{"formula": "Ni1 Sb1 Ti2", "sg": "No. 11", "xc": "r2SCAN", "Ti 3d partial density of states at the Fermi level per eV per Ti atom": 1.23, "Ni 3d partial density of states at the Fermi level per eV per Ni atom": 0.57, "Sb 5s partial density of states at the Fermi level per eV per Sb atom": 0.007, "Sb 5p partial density of states at the Fermi level per eV per Sb atom": 0.10}
{"formula": "In8 Mg1 Sn2", "sg": "No. 123", "xc": "r2SCAN", "L*": 95, "redness (a*)": 0.00, "CIELAB yellow-blue coordinate b*": 0.00, "C*_ab": 1}
{"formula": "Ca3MgAg4", "sg": "P4/mmm", "xc": "r2SCAN", "incompressibility [GPa]": 45}
{"formula": "Cr4 F11 O1", "sg": "No. 1", "xc": "r2SCAN+U and HSE06", "remark": "signs depend on the cell's orientation", "piezoelectric matrix element d31 (strain-charge form) [pC/N]": -0.4, "piezoelectric matrix element d32 (strain-charge form) [pC/N]": -0.1, "piezoelectric matrix element d33 (strain-charge form) [pC/N]": -0.1, "piezoelectric matrix element d34 (strain-charge form) [pC/N]": -0.2, "piezoelectric matrix element d35 (strain-charge form) [pC/N]": -0.4, "piezoelectric matrix element d36 (strain-charge form) [pC/N]": -0.5}
{"formula": "Ag3 Ga2 Sr1", "sg": "No. 191", "case": "in the SrPt₃Ga₂ lattice", "xc": "LDA", "DOS within ~0.2 eV of E_F [states/eV per atom]": 0.504}
{"formula": "B2 Lu1 Ru2", "sg": "No. 139", "xc": "SevenNet-l3i5 (machine-learned potential)", "ΔE_f [eV atom⁻¹]": -0.5}
{"formula": "Al8 C7 Ti1", "sg": "No. 166", "xc": "HSE06", "computed band gap [eV]": 0.1}
{"formula": "Al3 Cu1 O6", "sg": "No. 10", "xc": "r2SCAN", "net magnetization [Bohr magnetons per atom]": 0.0}
{"formula": "Ca5 Mg6", "sg": "No. 12", "xc": "r2SCAN", "spectral reflectance R(λ) at 450 nm [%]": 67, "spectral reflectance R(λ) at 550 nm [%]": 74, "spectral reflectance R(λ) at 633 nm [%]": 76, "spectral reflectance R(λ) at 650 nm [%]": 77}
{"formula": "Br1 O1 Sr1", "sg": "No. 12", "case": "external pressure of 3 GPa", "xc": "rVV10", "remark": "without LO-TO splitting", "highest Γ-point phonon frequency [cm^-1]": 744}
{"formula": "S1 Sb1", "sg": "No. 164", "case": "Si atom occupying a Sb lattice site (site 2 of 3), on 1 of 24 sublattice sites", "xc": "rVV10", "net spin magnetic moment per cell [Bohr magnetons]": 0.923, "highest spin magnetic moment among all atomic sites [Bohr magnetons]": 0.172}
{"formula": "(110) Ag3 Al2 Ba1 surface", "sg": "No. 63", "case": "a half-occupied layer of Ag termination above Ba", "xc": "r2SCAN", "WF [eV]": 2.8}
{"formula": "Os(0001) on a N-terminated ε-Fe2N-structured Ta₂N(112̄1) substrate", "xc": "r2SCAN+rVV10", "separation work [J m⁻²]": 3.47, "work of adhesion W_ad (at most 2γ_metal) [J m⁻²]": 3.47, "angle of contact [deg]": 93, "interfacial separation [Å]": 1.62}
{"formula": "CH₁₀Cl₃MnNO₂", "sg": "No. 14", "xc": "r2SCAN+U+rVV10 shifted to the HSE06 gap", "refractive index n (λ → ∞)": 1.63, "clamped-ion dielectric permittivity ε(∞)": 2.67, "refractive index at 589 nm": 1.65, "optical anisotropy Δn in the long-wavelength limit": 0.056, "birefringence Δn at 589 nm": 0.060, "V_d": 51}
{"formula": "Ir1 Nb2 Ru5", "sg": "No. 38", "case": "in the V₂Ru₅Ir lattice", "xc": "HSE06", "computed band gap [eV]": 0.0}
{"formula": "Ba2 H6 Ru1", "sg": "No. 225", "xc": "HSE06", "clamped-ion dielectric permittivity ε(∞)": 3.98, "index of refraction (n)": 2.00, "birefringence": 0.000, "reflectivity below the band gap": 0.110, "optical polarizability [Å³ per formula unit]": 15.4}
{"formula": "Ag4 Ga2 Sr1", "sg": "No. 136", "xc": "r2SCAN", "V_zz(Ga) [×10²¹ V/m²]": 3.47, "quadrupole asymmetry parameter for gallium": 0.83, "magnitude of C_Q(Ga) [MHz]": 14.3, "highest zero-field quadrupole resonance frequency of the Ga nuclei [MHz]": 7.96}
{"formula": "Al1 O6 Sb1 V1", "sg": "No. 102", "xc": "r2SCAN+U", "single-crystal elastic constant C11 [GPa]": 325, "single-crystal elastic constant C12 [GPa]": 190, "single-crystal elastic constant C13 [GPa]": 158, "single-crystal elastic constant C33 [GPa]": 487, "single-crystal elastic constant C44 [GPa]": 147, "single-crystal elastic constant C66 [GPa]": 236}
{"formula": "Ga2AlP2Bi", "sg": "Imm2", "xc": "HSE06", "remark": "doubtful", "computed band gap [eV]": 0.8}
{"formula": "I2 Sr2 Te1", "sg": "No. 164", "xc": "r2SCAN+D3(BJ)", "frequency of the lowest Γ-point optical mode (negative values denote imaginary frequencies) [cm^-1]": 45.08}
{"formula": "As1 Mg2 P1 Sr1", "sg": "No. 65", "case": "(1,1) superlattice", "xc": "HSE06", "density [g/cc]": 3.430, "avg. NN distance r_NN [Å]": 2.763, "lattice parameter along the a axis [Å]": 5.932, "lattice constant b [Å]": 13.32, "c-axis length [Å]": 5.935, "mean bond length at the P site for 4-fold coordination [Å]": 2.577}
{"formula": "Ca3 Pb1", "sg": "No. 221", "xc": "r2SCAN", "ΔE_f [eV atom⁻¹]": -0.5}
{"formula": "O1 Te1 Tl4", "sg": "No. 11", "xc": "r2SCAN+rVV10", "V_zz(O) [×10²¹ V/m²]": -0.58, "quadrupole asymmetry parameter for oxygen": 0.87, "magnitude of C_Q(O) [MHz]": 0.356, "highest zero-field quadrupole resonance frequency of the O nuclei [MHz]": 0.096, "V_zz(Te) [×10²¹ V/m²]": -6.06, "quadrupole asymmetry parameter for tellurium": 0.57}
{"formula": "α′-Ga₂S₃", "sg": "No. 9", "case": "Be atom occupying a Ga lattice site (site 2 of 2), on 1 of 12 sublattice sites", "xc": "r2SCAN", "substitutional energy [eV]": 0.6}
{"formula": "CaRu2SiP", "sg": "I4mm", "xc": "r2SCAN", "energy below which phonons contribute half of the electrical resistivity at 77 K [meV]": 17}
{"formula": "Ba3 O9 W2", "sg": "No. 167", "xc": "HSE06", "computed smallest valence-to-conduction band separation at the same k-point [eV]": 5.08}
{"formula": "B1 Pt3 Sm1", "sg": "No. 99", "xc": "r2SCAN", "L*": 82, "redness (a*)": 3, "CIELAB yellow-blue coordinate b*": 3, "C*_ab": 4}
{"formula": "Br9 Cs3 Y2", "sg": "No. 167", "case": "temperature: 300 K", "xc": "r2SCAN+rVV10", "phononic part of the thermal conductivity [W m-1 K-1]": 0.31, "k_L (no isotope scattering) [W m-1 K-1]": 0.32, "lattice thermal conductivity κ_L for 100 nm grains [W m-1 K-1]": 0.30, "thermal diffusivity due to phonons [mm²/s]": 0.28, "volumetric heat capacity at constant volume [MJ/(m³ K)]": 1.12, "heat-capacity-weighted relative anharmonic linewidth (% of phonon frequency)": 6.0}
{"formula": "Am1 F1 I1", "sg": "No. 129", "xc": "r2SCAN+rVV10", "incompressibility [GPa]": 26}
{"formula": "Na2 O4 Se1", "sg": "No. 121", "case": "in the Na₂TeO₄ lattice", "xc": "r2SCAN", "frequency of the lowest Γ-point optical mode (negative values denote imaginary frequencies) [cm^-1]": 105.7, "average ε_∞": 2.008, "isotropically averaged refractive index n(λ → ∞)": 1.417, "refractive index difference n_e − n_o": 0.005, "lab value": "unstrained Na2 O4 Se1 (Fddd): refractive index 1.534 (powder, at 589 nm, greatest principal value, grain immersion)"}
{"formula": "WSeS on SnS", "xc": "r2SCAN+rVV10 with HSE06 band edges", "conduction band step from the bottom layer to the top layer [eV]": -0.946}
{"formula": "Al14 W1", "sg": "No. 136", "xc": "r2SCAN", "width of the hyperbolic region [eV]": 0.00, "average interband ε₂ between 800 and 2500 nm": 103}